Computed values

Q: What does PBEsol give for calcium tungstate (I4₁/a, #88) (ε_[001] = +1%, uniaxial)?
A: The static relative permittivity is 11.
Measurements on unstrained CaWO4 (I41/a) find a static permittivity of 10.7 (powder, microwave permittivity measurement).

Task: estimate the r2SCAN result for Mg₃Zn₃SnO₈ (C2/m, #12) (same cell size and shape as Mg₃Zn₃GeO₈).
Answer: static relative permittivity 12

Q: What does PBEsol give for RbNaCdSe2 (I-4m2) (remark: doubtful)?
A: The static relative permittivity is 13.

Q: What does r2SCAN give for YInGaAlAs₄ (Pm, #6) (remark: doubtful)?
A: The static relative permittivity is 13.

Task: estimate the r2SCAN+D3(BJ) result for Cs₂LiAuF₆ (I4/mmm, #139) ([110], [001] shear strain component = +6.75%).
Answer: static relative permittivity 11

Q: What does PBEsol give for LiBeP (R3̄m, #166)?
A: The static relative permittivity is 12.

Task: estimate the r2SCAN result for Sr₅Nb₄O₁₅ (P3̄c1, #165).
Answer: static relative permittivity 64
In the lab, it shows a static permittivity of 45.2 (powder, microwave dielectric resonator).

Task: estimate the AM05 result for pyrite-type GeN2 (Pa-3) (+1.5% biaxial strain in the (001) plane).
Answer: static relative permittivity 17

Q: What does r2SCAN and HSE06 give for Ag₂SnF₈ (C2/m, #12)?
A: The static relative permittivity is 7.

Q: What does PBEsol give for BVO₄ (I4₁/amd, #141) (remark: doubtful)?
A: The static relative permittivity is 25.

Task: estimate the r2SCAN result for AgSnGaF₆ (P3, #143).
Answer: static relative permittivity 27